Computed values

## As2 Mn1 Ru1 (Pmn2₁)
r²SCAN results
volume: 15.7 Å³ per atom

## silicon disulfide (P4₂/mnm)
r²SCAN results
volume: 17.8 Å³ per atom
experiment: SiS2 (I-42d): volume 21.34 Å³/atom (diffraction)

## Ga1 K6 Na3 P4 (P6₃/mmc)
r2SCAN+rVV10 results
volume: 26.2 Å³ per atom

## Ba1 Ge1 O6 Re1 (P312)
r²SCAN results
volume: 14.5 Å³ per atom

## Ni(C₂H₈N₂)(C₂O₄) (C2/m)
r2SCAN+rVV10 results
volume: 8.2 Å³ per atom
experiment: volume 8.53 Å³/atom (293 K, diffraction)

## Ca1 Mn1 Sn1 (P4/nmm)
r²SCAN results
volume: 25.1 Å³ per atom
experiment: volume 25.16 Å³/atom (diffraction)

## Ag2 Pd1 Pt1 (F222)
HSE results
volume: 16.2 Å³ per atom

## Cd1 Ni2 Zr1 (P4/mmm)
GAM results
volume: 16.6 Å³ per atom

## Br1 O2 U1 (Cmcm), +0.8% strain applied along the [100] axis
MACE-MPA-0+D3(BJ) (machine-learned potential) results
volume: 20.7 Å³ per atom
experiment: unstrained Br1 O2 U1 (Cmcm): volume 20.63 Å³/atom (diffraction)

## GdPd2Ga (Pnma)
r²SCAN results
volume: 18.5 Å³ per atom

## Ba2 Mn2 O5 (Imma)
r²SCAN results
volume: 14.6 Å³ per atom

## Ca3 In3 Mg2 (Immm)
GGA-PBEsol results
volume: 25.7 Å³ per atom

## 3R-indium monoselenide
HSE06+D3 results
volume: 28.1 Å³ per atom

## Fe2 Pd1 Pt1 (P4/mmm)
EAM (force field) results
volume: 13.0 Å³ per atom

## Cu1 Ga1 Mg1 Ru1 (F4̄3m)
r²SCAN results
volume: 13.8 Å³ per atom

## Co1 Ni1 (Pm3̄m)
r2SCAN+rVV10 results
volume: 10.9 Å³ per atom

## Co1 Si2 Zr2 (Immm)
MACE-MPA-0 (machine-learned potential) results
volume: 16.1 Å³ per atom

## Bi1 Ca2 O1 Sb1 Sr2 (I4mm)
SevenNet-l3i5+D3(BJ) (machine-learned potential) results
volume: 27.7 Å³ per atom

## molybdenum(III) oxide (R3̄c)
GGA-PBEsol results
volume: 10.3 Å³ per atom

## Ca4BiPO (I4mm)
r²SCAN results
volume: 24.4 Å³ per atom

## Ge2S3Se (Pm), +1% biaxial strain in the (100) plane
r2SCAN+rVV10 results
volume: 20.9 Å³ per atom

## Br4 In2 Pb1 (C2/m)
r2SCAN+rVV10 results
volume: 32.8 Å³ per atom

## Pb2HgSeS2 (C2/c)
r²SCAN results
volume: 26.9 Å³ per atom

## Ba8 H2 O1 Sb4 (I4/mmm)
r2SCAN+rVV10 results
volume: 33.8 Å³ per atom

## FeSi-type TcSi
r²SCAN results
volume: 13.3 Å³ per atom

## Hg1 In2 Se3 (Pmma)
r2SCAN+rVV10 results
volume: 31.1 Å³ per atom

## Mo3 Se6 Ta1 Te2 (Cm), -2% strain applied along the [100] axis
r2SCAN+D3(BJ) results
volume: 21.7 Å³ per atom

## B2 La1 Ni5 (Immm)
r²SCAN results
volume: 11.7 Å³ per atom

## Cl5 Cu2 K2 (Ima2)
r2SCAN+rVV10 results
volume: 24.4 Å³ per atom

## ilmenite-type ZnMnO₃
r2SCAN+U results
volume: 9.8 Å³ per atom

## ordered In₀.₄Ga₀.₄Al₀.₂P (I4̄m2)
GFN1-xTB (tight binding) results
volume: 23.4 Å³ per atom

## Mo5 Zr1 (P4/mmm)
PET-OMat-S (machine-learned potential) results
volume: 16.7 Å³ per atom